Computed values

[r²SCANh] Ag2CdGeS2Se2 (space group Fmm2): computed band gap = 1.1 eV
[r²SCAN+rVV10] ScAl3N4 (space group P3m1): computed band gap = 3.4 eV
[HSE] BaBON (space group P21/c): computed band gap = 4.1 eV
[HSE] Sr3YFeO6 (space group R-3c): computed band gap = 3.4 eV
[r²SCAN] La4IrIn2 (space group C2/m): computed band gap = 0.0 eV
[r²SCANh] Ca6Ge2O (space group Fm-3m), in the unit cell of Ca6Sn2O: computed band gap = 1.0 eV
[HSE] ScBiO4 (space group P2/c): computed band gap = 2.8 eV
[HSE] W4PCl11 (space group P1): computed band gap = 1.3 eV
[HSE] Bi6CrO12 (space group R-3): computed band gap = 1.1 eV
[HSE] SnSO4 (space group Pnma): computed band gap = 5.5 eV
[HSE] C14H19N3 (space group P21): computed band gap = 4.3 eV
[r²SCAN] Ti3Ga7 (space group C2/m): computed band gap = 0.0 eV
[PBEsol+DMFT] AgMn2GaTe4 (space group I-42m), on the lattice of AgZn2GaTe4: computed band gap = 1.4 eV
[GGA-PBEsol] MnFe3Co (space group Imm2), (010) surface, 5.2 Å film: computed band gap = 0.0 eV
[HSE] BiZrO4 (space group P-1): computed band gap = 2.3 eV
[HSE12] GeSnC (space group I41md): computed band gap = 0.0 eV
[HSE] CdIn2UCl8 (space group P2/m): computed band gap = 2.3 eV
[GAM] SrCa2NSb (space group P4/mmm): computed band gap = 0.0 eV
[HSE] SrAg2Te2 (space group C2/c): computed band gap = 1.7 eV
[MS-PBEl] Ni2GaSi(1 1 0) surface (space group P4/mmm), t_film = 7.9 Å: computed band gap = 0.0 eV
[HSE] Ta9O21(AsO4) (space group I-4): computed band gap = 4.4 eV
[HSE] KTaN2 (space group I-42d): computed band gap = 3.7 eV; vs experimental value: KTaN2 (Pbca): band gap = 2.5 eV (powder, diffuse reflectance)
[r²SCAN] MgHf12N6S12 (space group P-31m): computed band gap = 0.0 eV
[r²SCAN] Mg6In2N (space group P4/mmm): computed band gap = 0.0 eV
[SCAN+rVV10] CaIrSn (space group P4/nmm), at a pressure of 6 GPa: computed band gap = 0.0 eV
[DFT-LDA] Mg4AsPN6 (space group Cm): computed band gap = 3.2 eV
[HSE] Cs2LiAlSb2 (space group Ibam): computed band gap = 1.6 eV
[HSE] Ti8Sb6Se9S16 (space group P1): computed band gap = 0.0 eV
[HSE] InP0.489Sb0.511 (space group F-43m), random alloy: computed band gap = 0.6 eV
[HSE] Na5CuAs2 (space group P63/mmc): computed band gap = 0.9 eV
[HSE] Y4IrInGe4 (space group C2/m): computed band gap = 0.0 eV
[r²SCAN+U] CaCuV2O7 (space group P2/c): computed band gap = 2.2 eV